Computed values

| Formula | Space group | System | Method | Result | measured |
|---|---|---|---|---|---|
| TiNbRu2 | P4/mmm | - | DFT (PBE) | theoretical electronic band gap 0.00 eV | - |
| Fe5Sb4 | P63/mmc | - | DFT (PBE) | largest local moment 1.96 μ_B; magnetization 0.23 T; spin polarization ratio at the Fermi energy (absolute value) 52 %; energy of the lowest non-ferromagnetic order relative to the ferromagnetic state -16 meV per magnetic atom | - |
| V3AsCl3 | R-3m | - | r²SCAN+rVV10 | largest local moment 2.48 μ_B; magnetization 0.00 T | - |
| lithium-doped CuGaO2 with a dopant concentration of 10^20.7 cm⁻³, grown at 1100 °C with anion and copper shares of 1 and 1 respectively | - | - | Our DFT code (r²SCAN) | acceptor level above the valence band maximum 0.452 eV; supersaturation of the dopant 0.544 eV | - |
| L12 AgPd3 | - | - | DFT (PBEsol) | cell volume per atom 15.0 A^3/atom | - |
| ReBr2Cl2 | Fdd2 | transition: Néel | r²SCAN+rVV10 fit to orders | paramagnetic Curie temperature θp by total-energy mapping of magnetic orders -258 K; width of the magnon spectrum from mapping the energies of magnetic orders onto a spin model 21 meV | - |
| Si (silicon) | - | - | GW (G0W0 from LDA) | theoretical lowest direct bandgap 3.197 eV | smallest direct gap 3.4 eV (diamond, approximate) |
| NbRuAl2 | I-4m2 | - | DFT (PBEsol) | formation enthalpy -0.35 eV per atom | - |
| bcc tantalum | - | - | EAM (force field) | cell volume per atom 18.0 A^3/atom | volume 18.01 Å³/atom (diffraction) |
| fergusonite YNbO4 | C2/c | - | DFT-LDA | cell volume per atom 11.7 A^3/atom | volume 12.36 Å³/atom (diffraction) |
| L12 YPd3 | Pm-3m, no. 221 | - | r2SCAN meta-GGA | intermediate-to-maximum principal plasma frequency ratio 1 | - |
| CsCl-type ErMg | - | - | DFT (PBE) | formation enthalpy -0.07 eV per atom | - |
| WS2–50% WSe2 solid solution with 10^19.6 cm⁻³ Nb doping, grown at 1050 °C (anion share 0.7) | - | - | VASP (PBEsol with hybrid band edges) | log10 hole carrier concentration (cm-3) 18.58; acceptor level above the valence band maximum 0.163 eV; log10 dopant solubility [cm^-3] 20.62; supersaturation of the dopant -0.682 eV | - |
| Si2(CN2)N2 | Aea2, no. 41 | - | r²SCAN+D4 | cell volume per atom 13.1 A^3/atom | - |
| ordered Mg0.5Zn0.5Se | P3m1, no. 156 | - | DFT-LDA | lowest Γ-point phonon frequency excluding acoustic modes (imaginary reported as negative) 52.15 cm^-1; direction-averaged optical dielectric constant 6.021; long-wavelength index of refraction (isotropic average) 2.454 | - |
| Cs2AgScCl6 | Fm-3m | - | r²SCAN+rVV10 with independent particles and HSE06's gap, at 589 nm | double refraction at 589 nm (if that is longer than the direct-gap wavelength) 0.000; refractive index at 589 nm (for photon energies below the direct gap) 1.83 | - |
| Sr2Pd2In | C2/c | - | r2SCAN meta-GGA | hyperbolic bandwidth 0.00 eV; C* 10; L* 81; a* (redness/greenness) 0.00; CIE 1976 colour parameter b* 10; plasma energy (minimum over polarisation directions) 2.03 eV | - |
| NaSbS2 (sodium antimony disulfide) | R-3m, no. 166 | - | HSE06 hybrid DFT | theoretical electronic band gap 1.53 eV | NaSbS2 (monoclinic, C2/c): band gap 1.73 eV (powder, 300 K, UV-Vis diffuse reflectance) |
| KSbCl4 | P2/c, no. 13 | - | HSE06 hybrid DFT | theoretical minimum vertical gap between the valence and conduction bands 4.40 eV | - |
| WMoC | P3m1 | - | r2SCAN meta-GGA | ρ(300 K) 13.9 μΩ·cm | - |
| KFe2N2 | I4/mmm | - | r2SCAN meta-GGA | D_calc 4.34 g cm⁻³; formation energy ΔEcp relative to the most competing phases -16 meV atom⁻¹; cohesion energy 4.10 eV per atom; electronic density of states at the Fermi level N(EF) 0.52 per eV per atom | - |
| Lu4Cd3O9 | C2/m, no. 12 | - | r2SCAN meta-GGA | cell volume per atom 13.2 A^3/atom | - |
| cubic boron antimonide | - | - | GW (G0W0 from PBE) | theoretical electronic band gap 1.13 eV | - |
| NaBaBi | P-62m | - | DFT (PBE) | D_calc 5.43 g cm⁻³; formation energy ΔEcp relative to the most competing phases -86 meV atom⁻¹; cohesion energy 2.62 eV per atom | - |
| SrCr2O4 | Pmmn | - | r²SCAN+rVV10 | largest local moment 2.37 μ_B; magnetization 0.00 T; energy of the lowest non-ferromagnetic order relative to the ferromagnetic state -50 meV per magnetic atom | - |
| CeBeSi | P63/mmc | - | DFT (PBE) | D_calc 5.32 g cm⁻³; formation energy ΔEcp relative to the most competing phases -72 meV atom⁻¹; cohesion energy 4.76 eV per atom; electronic density of states at the Fermi level N(EF) 1.32 per eV per atom | - |
| BaGe2P2 | P4_2mc, no. 105 | - | DFT (PBE) | D_calc 4.48 g cm⁻³; formation energy ΔEcp relative to the most competing phases -22 meV atom⁻¹; cohesion energy 3.80 eV per atom | density 4.6 g/cm³ (single crystal, measured density) |
| TaRu3 | Pm-3m, no. 221 | - | DFT (PBEsol) | theoretical electronic band gap 0.00 eV | - |
| Al2CrV2O11 | Cm, no. 8 | - | r2SCAN meta-GGA | formation enthalpy -2.55 eV per atom | - |
| B2AsN | P-4m2 | - | r2SCAN meta-GGA | D_calc 4.795 g cm⁻³; average distance from each atom to its closest neighbor 1.783 Å; cell length a 2.991 Å; cell length c 4.279 Å; average nearest-neighbor distance at the 4-coordinate N site 1.719 Å | - |
| InAl2P2As | I-4m2 | - | GFN1-xTB (tight binding) | bulk elastic modulus 68 GPa | - |
| NaAlSi | F-43m | - | PBEsol+D3(BJ) | cell volume per atom 19.5 A^3/atom | NaAlSi (P4/nmm): volume 21.03 Å³/atom (diffraction) |